We ran DFT (r2SCAN) on Ti6SnN [R-3m] and found that its bulk modulus is 141 GPa.
When ordered PtSe0.75S1.25 [Pm] is calculated with rVV10, the bulk modulus is 49 GPa.
We ran DFT (r2SCAN) on GaNi2Ta [P6_3/mmc] and found that its bulk modulus is 213 GPa.
When Ca2Ga2O2Se3 [P-3m1] is calculated with r2SCAN+rVV10, the bulk modulus is 42 GPa.
When F9V2 [Cc] is calculated with r2SCAN+U+rVV10, the bulk modulus is 24 GPa.
When Al9CaSr4 [R-3m] is calculated with SevenNet-0 (machine-learned potential), the bulk modulus is 44 GPa.
We ran DFT (r2SCAN) on FeRuSi2 [P4/mmm] and found that its bulk modulus is 263 GPa.
When CsCl-type InNi is calculated with DFT (r2SCAN), the bulk modulus is 137 GPa.
When CsO6PrTe2 [P-3m1] is calculated with r2SCAN+rVV10, the bulk modulus is 32 GPa.
When tetragonal LaO4V [I4_1/amd] is calculated with DFT (r2SCAN), the bulk modulus is 115 GPa. As measured, LaO4V (I41/amd) has a bulk modulus of 93 GPa (nanostructure, high-pressure XRD).
We ran DFT (r2SCAN) on Pd2Y4Zn [R-3m] and found that its bulk modulus is 70 GPa.
We ran r2SCAN+rVV10 on AlBeCuTe4Zn [I-4] and found that its bulk modulus is 58 GPa.